DFT results

We ran DFT (r2SCAN) on La<sub>2</sub>Zn<sub>3</sub>Al<sub>6</sub> intermetallic [#189] and found that its quadrupole coupling size (Zn) is 1.58 MHz and its highest NQR line (Zn) is 0.434 MHz.

We ran DFT (r2SCAN) on a (010)-oriented surface of Br2 Cu3 Se1 [#44] and found that its surface energy is 0.1 J/m².

When LBO (LiB<sub>3</sub>O<sub>5</sub>) is calculated with RPBE (remark: it relaxed far from the starting structure), the lattice constant a is 9.711 Å, the lattice constant b is 7.658 Å and the lattice constant c is 4.878 Å. As measured, LiB3O5 (Pna21) has a = 8.511, b = 7.411, c = 5.173 Å (298 K, diffraction, on the paper's own axes).

We ran hybrid DFT (HSE06) on a S atom occupying a Te lattice site (site 2 of 3) in Cd3 Se1 Te2 [#115] (sublattice concentration 1/8) and found that its calculated widest gap near the Fermi level is 1.358 eV and its calculated gap between filled and empty levels is 1.358 eV.

We ran r²SCAN+SOC on F1 I1 Ra1 [#129] and found that its r2SCAN gap with the coupling is 4.32 eV.

We ran r²SCAN with HSE06 band edges on a Si vacancy in Ba1 F2 O7 Si2 Y2 [#2] (2i site at (0.27, 0.93, 0.22), under the growth conditions most favorable for the defect) (remark: further charges may be stable) and found that its formation energy with Fermi level at valence band top (charge -4) is 17.52 eV.

We ran r²SCAN with HSE06 band edges on a Mn atom occupying a Zn lattice site in Ag2 Se4 Si1 Zn1 [#82] (Δμ at the growth limit of lowest defect ΔH<sub>f</sub>) and found that its formation energy with Fermi level at valence band top (charge -1) is 2.76 eV.

When Ca3Zn4Sn4 [Immm] is calculated with DFT (r2SCAN), the mean Bader charge (Ca) is 1.37 e, the mean Bader charge (Zn) is -0.10 e and the mean Bader charge (Sn) is -0.92 e.

We ran r²SCAN+rVV10 shifted to the HSE06 gap on cesium cerium zinc sulfide (CsCeZnS<sub>3</sub>) [#63] and found that its refractive index at long wavelengths is 2.00, its electronic permittivity is 4.02, its refractive index at 589 nm is 2.05, its birefringence at long wavelengths is 0.094, its birefringence at 589 nm is 0.107 and its Abbe number is 29.

We ran DFT (r2SCAN) on SrPbSSe [R3m] and found that its lowest optical phonon at the zone centre (negative if imaginary) is 50.90 cm⁻¹.

When W<sub>59</sub>Mo<sub>33</sub>Ta<sub>8</sub> metallic glass is calculated with DFT (r2SCAN) (remark: a learned potential made the glass; some cells are partly ordered; this method failed its lab check), the total thermal conductivity at 300 K is 6.46 W/(m K), the electronic thermal conductivity at 300 K is 5.86 W/(m K) and the vibrational thermal conductivity at 300 K is 0.60 W/(m K).

When P4/nmm BiOI(001) on C2/m Al2O3(100) is calculated with r²SCAN+rVV10, the work of separation is 0.286 J/m², the shortest distance across is 3.33 Å and the interface dipole is -0.0706 eV.